First-principles data

| Formula | Space group | Case | Functional | Remark | Formation enthalpy [eV/atom] | measured |
|---|---|---|---|---|---|---|
| W2SnS3Se3 | Cm | - | HSE06+D3(BJ) | doubtful: it includes the strain energy of another functional's geometry | -0.5 | - |
| Pt-Bi compound Pt$_{5}$Bi$_{2}$ | C2/c | - | r²SCAN | - | -0.1 | - |
| Zr6GeBi2 | P-62c | - | r²SCAN | - | -0.5 | - |
| ZnInAlTe$_{4}$ (zinc indium aluminum telluride) | I-4 | - | r²SCAN | - | -0.5 | - |
| Y-Sc-Pd-In compound YSc$_{2}$Pd$_{4}$In | R-3m | - | r²SCAN | - | -0.9 | - |
| Ge$_{2}$LuO$_{7}$Sc | C2 | - | MACE-MPA-0+D3(BJ) (machine-learned potential) | - | -2.8 | - |
| ordered MgS$_{0.25}$Se$_{0.25}$Te$_{0.5}$ | P3m1 | - | r²SCAN | - | -1.3 | - |
| Heusler AlCo$_{2}$Ti | Fm-3m | - | r2SCAN0 | - | -0.7 | formation enthalpy -220 kJ/mol (powder, 298 K, high-temperature direct synthesis calorimetry) |
| HfNbS$_{4}$ (hafnium niobium sulfide) | P-3m1 | - | LDA | doubtful: it includes the strain energy of another functional's geometry | -1.4 | - |
| FO$_{3}$V$_{2}$ | Imma | - | r2SCAN+U | - | -2.7 | - |
| NbV$_{2}$Ge$_{6}$ (niobium vanadium germanide) | C222 | - | r²SCAN | - | -0.2 | - |
| ScAgCuSn | F-43m | - | RPA@r2SCAN | - | -0.3 | - |
| CuMg$_{2}$GaSe$_{4}$ (copper magnesium gallium selenide) | I-42m | - | r²SCAN | - | -1.0 | - |
| Zr2TiHfO8 | Imm2 | - | MACE-MPA-0 (machine-learned potential) | - | -3.4 | - |
| LiSAF | P-31c | - | optB88-vdW | - | -3.8 | - |
| Ba2MgPd4As3 | P-4m2 | - | r²SCAN | - | -0.8 | - |
| zirconium germanate | Cmmm | - | PBEsol | - | -2.5 | - |
| Sc3VC2P2 | P-3m1 | - | PBEsol | - | -0.8 | - |
| Ti-Pt-Pb compound TiPtPb | F-43m | - | r²SCAN | - | -0.6 | - |
| Li$_{3}$RhH$_{4}$ (lithium rhodium hydride) | Cmcm | - | r²SCAN | - | -0.5 | - |
| GdAl23Si6O48 | Pm | - | r²SCAN | - | -3.2 | - |
| ordered Ba$_{0.5}$Sr$_{0.5}$S$_{3}$ | C2 | superlattice period 1 + 1 | HSE06 | - | -1.1 | - |
| Ga$_{7}$P$_{5}$Sb$_{2}$ | R3m | - | optB88-vdW | doubtful: it includes the strain energy of another functional's geometry | -0.3 | - |
| ferruccite (sodium tetrafluoroborate) | - | - | vdW-DF2 | - | -3.1 | formation enthalpy -1844.7 kJ/mol (298 K) |
| ordered Cd$_{0.5}$Mg$_{0.5}$S$_{0.5}$Se$_{0.5}$ | Pm | - | r2SCAN+D3(BJ) | - | -1.2 | - |
| EuAg2Si2 | I4/mmm | - | r²SCAN | - | -0.4 | - |
| La$_{3}$AlGe$_{3}$ (lanthanum aluminum germanide) | Imm2 | - | r²SCAN | - | -0.8 | - |
| C$_{16}$H$_{18}$BrNO$_{2}$ | P2$_{1}$ | - | r2SCAN+rVV10 | - | -0.2 | - |
| ClF$_{4}$LiNp | C2/m | - | r²SCAN | - | -3.4 | - |
| Ta-V-Rh compound TaVRh | Amm2 | - | r²SCAN | - | -0.4 | - |
| Na2MnSe2S | C2/m | - | r²SCAN | - | -1.0 | - |
| Pd$_{5}$SnTe$_{2}$ (palladium tin telluride) | Pbam | - | r²SCAN | - | -0.3 | - |